Calculated properties

With r2SCAN meta-GGA, we obtain for Pd5Te (C2/m) a V/N of 16.2 Å3/atom.
Calculations on Nd2CuO4-type La2PdO4 with r2SCAN meta-GGA yield a V/N of 14.9 Å3/atom. Experimentally, it has a volume of 14.82 Å³/atom (diffraction).
Calculations on ZnMoN2 (zinc molybdenum nitride) (P63/mmc, #194) with r2SCAN meta-GGA yield a V/N of 9.8 Å3/atom.
Calculations on ordered Cd0.5Hg0.5S0.5Se0.5 (Ima2, #46) (biaxially strained by +2% in the (001) plane) with r2SCAN meta-GGA yield a V/N of 27.7 Å3/atom.
With DFT-LDA, we obtain for C10H6Br2AgI4N2 (P-1, #2) (at 3 GPa) a V/N of 14.7 Å3/atom.
Calculations on SmNi2P2 (I4/mmm) with r2SCAN meta-GGA yield a V/N of 14.4 Å3/atom.
Calculations on CaLaPt2Zn2 intermetallic (P-3m1, #164) with r2SCAN meta-GGA yield a V/N of 21.5 Å3/atom.
With r2SCAN meta-GGA, we obtain for PtAg5 intermetallic (Cm, #8) a V/N of 16.9 Å3/atom.
With r2SCAN meta-GGA, we obtain for Sc5Pt2Ga5 intermetallic (C2/m, #12) a V/N of 18.4 Å3/atom.
With r2SCAN meta-GGA, we obtain for Mo3Cr3Ga2 intermetallic (Pmm2, #25) a V/N of 14.1 Å3/atom.
Calculations on LiPtIn2 (Fm-3m) with r2SCAN+SOC yield a V/N of 17.4 Å3/atom.
With MACE-MPA-0 (machine-learned potential), we obtain for CoPt3Al2 intermetallic (P4mm, #99) a V/N of 14.0 Å3/atom.
Calculations on In4NAs3 (Pmm2, #25) (biaxially strained by -0.75% in the (001) plane) with r2SCAN meta-GGA yield a V/N of 24.5 Å3/atom.
With rev-vdW-DF2, we obtain for BiSb3Te6 (R3m) a V/N of 33.3 Å3/atom.
Calculations on La6BiSb3Te2 (C2/m, #12) with r2SCAN+rVV10 yield a V/N of 34.7 Å3/atom.
With r2SCAN+rVV10, we obtain for SAt2O6 (C2/c, #15) a V/N of 16.7 Å3/atom.
With HSE06 hybrid DFT, we obtain for BiRhSn11Ge3O32 (Fmm2, #42) a V/N of 11.5 Å3/atom.
Calculations on Ir2Ni intermetallic (P-3m1, #164) (biaxially strained by +1.5% in the (11-20) plane) with N12 yield a V/N of 13.3 Å3/atom.
Calculations on SrPbSO6 (P312, #149) with SevenNet-l3i5+D3(BJ) (machine-learned potential) yield a V/N of 13.5 Å3/atom.
With r2SCAN meta-GGA, we obtain for Cd2RhF8 (C2/m) a V/N of 13.0 Å3/atom.
Calculations on LiNbTe3O12 (P2, #3) with r2SCAN meta-GGA yield a V/N of 12.7 Å3/atom.
Calculations on ErSnO (erbium tin oxide) (P4/nmm, #129) with MACE-MPA-0 (machine-learned potential) yield a V/N of 20.4 Å3/atom.
Calculations on RhPt3 intermetallic (Pm-3m, #221) with r2SCAN+rVV10 yield a V/N of 14.7 Å3/atom.
Calculations on AcGaO3 (Pm-3m) with r2SCAN meta-GGA yield a V/N of 12.3 Å3/atom.
With BEEF-vdW, we obtain for Mg2NbAg3 intermetallic (P4/mmm, #123) a V/N of 18.5 Å3/atom.
Calculations on NiPdSi2 (P21/m) with r2SCAN meta-GGA yield a V/N of 13.4 Å3/atom.
With GGA-PBEsol, we obtain for cinnabar CdTe a V/N of 30.0 Å3/atom. When CdTe (F-43m) is measured, the volume is 34.01 Å³/atom (diffraction).
Calculations on AuInSnTe4 (I-4) with MACE-MPA-0 (machine-learned potential) yield a V/N of 35.4 Å3/atom.
Calculations on Ir3Ni2 intermetallic (R-3m, #166) with GGA-PBEsol yield a V/N of 12.8 Å3/atom.
With r2SCAN meta-GGA, we obtain for LaNb7O19 (lanthanum niobium oxide) (P321, #150) a V/N of 12.6 Å3/atom. In experiments on it, the volume is 12.58 Å³/atom (diffraction).
With r2SCAN meta-GGA, we obtain for ordered Tl2S0.5Te0.25Se0.25 (P-1, #2) a V/N of 33.4 Å3/atom.
With r2SCAN meta-GGA, we obtain for HfCo intermetallic (Immm, #71) a V/N of 15.7 Å3/atom. When HfCo (Pm-3m) is measured, the volume is 15.84 Å³/atom (diffraction).